DFT results

We ran DFT (PBEsol) on NaRuO₃ [#166] and found that its enthalpy of formation is -1.2 eV atom⁻¹. We ran DFT (r2SCAN) on Cu₂MgCr₄S₈ [#166] and found that its calculated band gap is 0.5 eV. We ran DFT (r2SCAN) on Zr₃TiZn₈ [#160] and found that its plasma frequency is 3.58 eV, its RMS Fermi velocity is 4.34 ×10⁵ m/s, its figure of merit ρ0λ is 17.5 ×10⁻¹⁶ Ω m², its ħω_p,min is 3.51 eV, its ħω_p (max) is 3.62 eV and its ρλ along the most favorable axis is 17.1 ×10⁻¹⁶ Ω m². When wolframite-type zinc tungstate (r2SCAN-optimized structure) is calculated with B3LYP, the calculated lowest direct bandgap is 4.74 eV. We ran DFT (r2SCAN) on Ac2ONF [P3m1] and found that its distance to the convex hull is 16 meV atom⁻¹, its cohesive energy of the solid is 6.09 eV atom⁻¹, its D_calc is 8.73 g/cm³ and its ΔHf (incl. SOC) is -2.976 eV atom⁻¹. We ran hybrid DFT (HSE06) on LaCu2Al [P63/mmc] and found that its frequency of the lowest Γ-point optical mode (negative values denote imaginary frequencies) is 31.84 cm⁻¹. When BaMnV₂O₈ [#15] is calculated with r2SCAN+U, the enthalpy of formation is -2.5 eV atom⁻¹. When HfTeO₅ [#15] (at T = 300 K) is calculated with DFT (r2SCAN), the lattice contribution to the thermal conductivity parallel to a is 18 W/(m·K), the κph ∥ b is 9.4 W/(m·K) and the lattice thermal conductivity along [001] is 8.1 W/(m·K). We ran r2SCAN+rVV10 on La₈Bi₃Te₄Se [#166] (remark: metallic, and in good metals electrons carry most of the heat) and found that its bulk modulus divided by modulus of rigidity is 1.90, its vl is 3.76 km s⁻¹, its sound velocity vT (shear mode) is 2.09 km s⁻¹, its average sound speed v_avg is 2.32 km s⁻¹, its Debye characteristic temperature is 214 K and its amorphous limit of the lattice thermal conductivity is 0.42 W/(m·K). We ran HSE06+D3 on Hf₄SnS₇Se₃ [#156] (+2.4% [11-20] uniaxial strain) and found that its calculated band gap is 1.2 eV. When HfTiVSe₆ [#8] (uniaxial [010] strain of +3%, laterally clamped) is calculated with BEEF-vdW, the magnetic moment is 0.1 μB per atom. We ran DFT (r2SCAN) on Ti₅Zn₂Sn [#139] and found that its K0 is 115 GPa. When Ga₂AlIn₂As₅ [#160] is calculated with DFT (r2SCAN), the frequency of the lowest Γ-point optical mode (negative values denote imaginary frequencies) is 37.28 cm⁻¹. When LiNiPt₂O₆ [#12] is calculated with r2SCAN+U, the first-neighbor distance r(Ni–O) is 1.93 angstrom, the first-neighbor distance r(Pt–O) is 1.99 angstrom and the first-neighbor distance r(Li–O) is 2.17 angstrom. We ran r2SCAN with spin–orbit coupling on conduction electrons in tetragonal CsPb₂Cl₅ [#140] and found that its maximum PF/τ at 300 K is 6.5 ×10¹⁰ W/(m K² s), its maximum PF/τ at 600 K is 15 ×10¹⁰ W/(m K² s) and its maximum PF/τ at 900 K is 20 ×10¹⁰ W/(m K² s). When C₉H₁₄N₄O [#2] is calculated with r2SCAN+rVV10, the distance to the convex hull is 208 meV atom⁻¹, the cohesive energy of the solid is 4.55 eV atom⁻¹ and the D_calc is 1.45 g/cm³. When Hf₃Se₄Te₂ [#12] is calculated with HSE06+D3(BJ), the calculated Eg (direct) is 0.651 eV. We ran r2SCAN with HSE06 band edges on N on O's site in GeAs2O4 [P21/c] (site 4e at 0.17 0.23 0.81, in the growth that favours it most) and found that its defect formation energy with EF halfway between the VBM and CBM is 1.51 eV. We ran r2SCAN+rVV10 on MnW₂Se₂S₄ [#7] and found that its distance to the convex hull is 76 meV atom⁻¹, its cohesive energy of the solid is 4.98 eV atom⁻¹, its D_calc is 6.96 g/cm³ and its ΔHf (incl. SOC) is -0.747 eV atom⁻¹. We ran r2SCAN+U+rVV10 on MnVCl₆ [#1] and found that its mean combined spin moment of each Mn atom and the polarization it induces is 4 μB and its mean combined spin moment of each V atom and the polarization it induces is 2 μB. When ilmenite-type MgGeO3 [R-3] is calculated with r2SCAN shifted to the HSE06 gap, the refractive index in the long-wavelength limit is 1.80, the high-frequency dielectric constant is 3.22, the index of refraction at 589 nm is 1.81, the zero-frequency electronic birefringence Δn(0) is 0.036, the double refraction for 589 nm light is 0.037 and the Abbe number is 62. As measured, MgGeO3 (phase not stated) has a refractive index of 1.755 (at 589 nm, middle principal value). When Bi₂Ge₃O₉ [#176] is calculated with r2SCAN+D4, the elastic tensor component C33 is 84.0 GPa, the elastic tensor component C44 is 31.3 GPa and the elastic tensor component C66 is 48.2 GPa. We ran DFT (r2SCAN) on the (111) facet of MgVN₂ [#13] (top layer MgVN₂, then MgVN₂) and found that its perpendicular relaxation of the outermost nitrogen atoms away from the slab's central plane is 0.02 angstrom and its perpendicular relaxation of the outermost magnesium atoms away from the slab's central plane is 0.03 angstrom. When Th3Ni5 [P-62m] is calculated with DFT (r2SCAN), the average interband ε₂ between 800 and 2500 nm is 41. We ran r2SCAN with spin–orbit coupling on calcium molybdate (CaMoO₄) [#141] and found that its band gap Eg including spin-orbit coupling (r2SCAN) is 4.20 eV. When CaMoO4 (I41/a) is measured, the band gap is 4.76 eV (single crystal, optical absorption edge). When the MgCl₂(0001)/ilmenite-type CaSnO₃(0001) heterointerface is calculated with r2SCAN+rVV10 with HSE06 band edges, the valence-band offset (MgCl₂ minus CaSnO₃) is -3.46 eV and the conduction-band offset (MgCl₂ minus CaSnO₃) is -1.26 eV. When Hg2SnSiAs4 [I-4] is calculated with r2SCAN+rVV10, the ⟨V_Bader⟩(Hg) is 27.4 Å³, the ⟨V_Bader⟩(Sn) is 24.8 Å³, the ⟨V_Bader⟩(Si) is 14.1 Å³ and the ⟨V_Bader⟩(As) is 28.3 Å³. We ran DFT (r2SCAN) on Hf₄Co₅Zn [#123] and found that its ρλ along the worst axis is 51.4 ×10⁻¹⁶ Ω m² and its spin polarization of the current is 45 %. When interstitial K in K2UO4 [I4/mmm] is calculated with hybrid DFT (HSE06), the (0/+1) thermodynamic transition level above the valence band edge is 3.45 eV and the donor ionization energy (0/+1) is 0.47 eV. When YFe2Si2 [I4/mmm] is calculated with DFT (r2SCAN), the D_calc is 5.47 g/cm³, the formation energy with respect to competing phases is -33 meV atom⁻¹, the cohesive energy of the solid is 5.14 eV atom⁻¹ and the density of states at the Fermi level is 0.27 per eV per atom. We ran r2SCAN+U on bilayer lanthanum nickelate (La₃Ni₂O₇) [#139] and found that its magnetisation μ0M is 0.23 T and its spin polarization at the Fermi level is 100 %. When K₂PdSe₂ [#71] is calculated with CHGNet 0.3.0 (machine-learned potential) (remark: without LO-TO splitting), the ω_max(Γ) is 203 cm⁻¹.